{"formula": "HfTe5", "sg": "Cmcm", "xc": "r2SCAN+D3(BJ)", "atomic volume [Å3/atom]": 33, "lab value": "volume = 32.95 Å³/atom (diffraction)"}
{"formula": "LaO₂", "sg": "P-1", "xc": "optB88-vdW", "mean density of states in a window of roughly ±0.2 eV centred on EF [states/eV per atom]": 0.743}
{"formula": "zinc-blende SiGe", "sg": "F-43m", "case": "+2% uniaxial strain along [001]", "xc": "HSE06", "calculated lowest direct band-gap energy E_dir [eV]": 2.375, "hole effective mass (harmonic mean over directions) [m0]": 0.163, "energy difference ΔE with respect to the unstrained lattice [meV/atom]": 3.587, "uniaxial tensile stress (negative in compression) [GPa]": 2.498}
{"formula": "Mo₁₀Si₅P", "sg": "I422", "xc": "r2SCAN", "formation energy per atom [eV/atom]": -0.4}
{"formula": "CaZr₂Pt₂", "sg": "I4/mmm", "xc": "r2SCAN", "ħω_p [eV]": 3.37, "rms band velocity at the Fermi level [×10⁵ m/s]": 4.76, "resistivity–mean free path product (ρλ) [×10⁻¹⁶ Ω m²]": 21.7, "lowest plasma frequency ωp [eV]": 3.02, "largest principal value of ωp [eV]": 3.99, "ρ0λ along the best axis [×10⁻¹⁶ Ω m²]": 15.1}
{"formula": "CoRuWTe₆", "sg": "P2₁", "xc": "r2SCAN+rVV10", "mass per unit volume [g cm⁻³]": 8.50, "decomposition energy (negative if stable) [meV/atom]": 38, "cohesive energy [eV/atom]": 4.10, "D(EF) [per eV per atom]": 0.18}
{"formula": "C₈H₈ClNO₆", "sg": "P-1", "xc": "r2SCAN+rVV10", "absolute value of the nuclear quadrupole coupling constant of chlorine [MHz]": 0.958, "highest-frequency Cl NQR line [MHz]": 0.547}
{"formula": "BaCeO₂I", "sg": "Cmcm", "xc": "r2SCAN+U shifted to the HSE06 gap", "refractive index n along [100] at λ = 589 nm": 2.01, "refractive index nb at 589 nm": 1.94, "refractive index at 589 nm for light polarized along c": 2.03}
{"formula": "K4LaTb3Se8", "sg": "R-3m", "xc": "r2SCAN+rVV10", "formation energy per atom [eV/atom]": -2.1}
{"formula": "Ca₈Pd₂Ag", "sg": "Cm", "xc": "r2SCAN", "average QTAIM atomic volume of Ca [Å^3]": 21.5, "average QTAIM atomic volume of Pd [Å^3]": 59.0, "average QTAIM atomic volume of Ag [Å^3]": 59.6}
{"formula": "(100)-oriented Ba₂FeO₃F surface", "sg": "P4/nmm", "case": "Ba₂FeO₃F termination above Ba₂FeO₃F", "xc": "r2SCAN+U", "site-projected magnetic moment of the outermost Fe atoms [μB]": 3.68}
{"formula": "BaCuBS₃", "sg": "C2/m", "xc": "r2SCAN", "shortest B–S bond length [angstrom]": 1.79, "shortest Cu–S bond length [angstrom]": 2.15, "shortest Ba–S bond length [angstrom]": 3.22}
{"formula": "HfTaSe₄", "sg": "P2/m", "xc": "r2SCAN+rVV10", "absolute value of the nuclear quadrupole coupling constant of tantalum [MHz]": 1067, "highest-frequency Ta NQR line [MHz]": 226}
{"formula": "MgFePt2", "sg": "P4/mmm", "case": "+1% biaxial strain in the (001) plane", "xc": "r2SCAN+SOC", "mean density of states in a window of roughly ±0.2 eV centred on EF [states/eV per atom]": 0.532, "highest spin magnetic moment among all atomic sites [μB]": 3.366, "largest absolute orbital contribution to an atom's magnetic moment [μB]": 0.057}
{"formula": "TbAg2Si2", "sg": "I4/mmm", "case": "(101) surface, ending in half a plane of Tb over Ag", "xc": "r2SCAN", "E_surf [J/m2]": 1.4}
{"formula": "RaAg2SnS4", "sg": "I222", "xc": "r2SCAN+rVV10", "splitting of the top two valence bands [eV]": 1.63}